First-principles data

* CsCoIO6 (space group P312): HSE06 calculated smallest valence-to-conduction band separation at the same k-point 3.12 eV, calculated E_gap with SO coupling 3.10 eV
* NaClO4 (space group Pnma): HSE06 calculated smallest valence-to-conduction band separation at the same k-point 7.69 eV, calculated E_gap with SO coupling 7.69 eV
* perovskite YRuO3: HSE06 calculated smallest valence-to-conduction band separation at the same k-point 1.83 eV [experiment: band gap 0.07 eV (temperature dependence of resistivity)]
* Ag3AmF8 (space group C2/m): r2SCAN calculated smallest valence-to-conduction band separation at the same k-point 0.08 eV
* La2YGaO6 (space group Cmc21): r2SCAN calculated smallest valence-to-conduction band separation at the same k-point 4.34 eV
* K3Cr2P3S12 (space group P21/c), on the r2SCAN+rVV10 structure: r2SCAN0 calculated smallest valence-to-conduction band separation at the same k-point 4.06 eV
* C10H14O3S2 (space group P21): HSE06 calculated smallest valence-to-conduction band separation at the same k-point 3.81 eV, calculated E_gap with SO coupling 3.63 eV
* KCeP4O12 (space group P21/c): HSE06 calculated smallest valence-to-conduction band separation at the same k-point 4.81 eV
* BaMo2O2(P2O7)2 (space group P21/c): HSE06 calculated smallest valence-to-conduction band separation at the same k-point 3.24 eV
* HgFePuO6 (space group P-31c): HSE06 calculated smallest valence-to-conduction band separation at the same k-point 2.08 eV
* Rb2CeI4Cl2 (space group C2/m): HSE06 calculated smallest valence-to-conduction band separation at the same k-point 1.94 eV, calculated E_gap with SO coupling 1.64 eV, calculated min. direct gap (incl. SOC) 1.74 eV
* Cs2ZrI4Cl2 (space group C2/m): HSE06 calculated smallest valence-to-conduction band separation at the same k-point 2.94 eV, calculated E_gap with SO coupling 2.74 eV, calculated min. direct gap (incl. SOC) 2.75 eV
* La4Cu3MoO12 (space group P21/m): HSE06 calculated smallest valence-to-conduction band separation at the same k-point 3.00 eV
* RbKVSe2S (space group C2/m): HSE06 calculated smallest valence-to-conduction band separation at the same k-point 2.14 eV, calculated E_gap with SO coupling 1.95 eV
* AgCuRuF6 (space group P42nm): HSE06 calculated smallest valence-to-conduction band separation at the same k-point 0.79 eV
* Sr2NbMoO6 (space group P21/c): r2SCAN+U calculated smallest valence-to-conduction band separation at the same k-point 2.05 eV
* Tl3NpSb3Se8 (space group R-3m): HSE06 calculated smallest valence-to-conduction band separation at the same k-point 0.52 eV
* Ca3Lu2Si3O12 (space group Ia-3d): HSE06 calculated smallest valence-to-conduction band separation at the same k-point 5.72 eV
* Rb2CuRhBr6 (space group P-3m1): HSE06 calculated smallest valence-to-conduction band separation at the same k-point 1.60 eV, calculated E_gap with SO coupling 1.58 eV
* SrCaP2 (space group P-62m): r2SCAN+rVV10 calculated smallest valence-to-conduction band separation at the same k-point 1.40 eV
* CaEuI4 (space group P2/m): r2SCAN+rVV10 calculated smallest valence-to-conduction band separation at the same k-point 1.03 eV, calculated E_gap with SO coupling 0.75 eV
* Ra2AsBr (space group R-3m): HSE06 calculated smallest valence-to-conduction band separation at the same k-point 1.84 eV, calculated E_gap with SO coupling 1.64 eV, calculated min. direct gap (incl. SOC) 1.73 eV
* EuSnI4 (space group P2/m): HSE06 calculated smallest valence-to-conduction band separation at the same k-point 2.59 eV, calculated E_gap with SO coupling 2.25 eV
* LuMoO4 (space group P-1), non-spin-polarized: r2SCAN calculated smallest valence-to-conduction band separation at the same k-point 1.08 eV
* Ca2LaPaBi4 (space group P2/m): r2SCAN+rVV10 calculated smallest valence-to-conduction band separation at the same k-point 0.48 eV, calculated E_gap with SO coupling 0.14 eV
* Zn(N3)2 (space group P21/c): HSE06 calculated smallest valence-to-conduction band separation at the same k-point 5.29 eV, calculated E_gap with SO coupling 4.91 eV
* NaSbTeO6 (space group P321): HSE06 calculated smallest valence-to-conduction band separation at the same k-point 3.46 eV
* GaF3 (space group R-3c), at the r²SCAN equilibrium geometry: DD-r2SCANH with spin-orbit coupling calculated smallest valence-to-conduction band separation at the same k-point 11.54 eV [experiment: band gap 9.8 eV]
* Sr6CaHf(BO3)6 (space group R-3): r2SCAN calculated smallest valence-to-conduction band separation at the same k-point 5.36 eV, calculated E_gap with SO coupling 5.28 eV
* KHoO2 (space group R-3m): r2SCANh (remark: 4f levels left out) calculated smallest valence-to-conduction band separation at the same k-point 5.60 eV, calculated E_gap with SO coupling 5.32 eV
* CsCuCrCl6 (space group C2): r2SCAN+U+rVV10 calculated smallest valence-to-conduction band separation at the same k-point 0.96 eV
* C2H5FeN2O3S (space group C2/c): HSE06 calculated smallest valence-to-conduction band separation at the same k-point 3.40 eV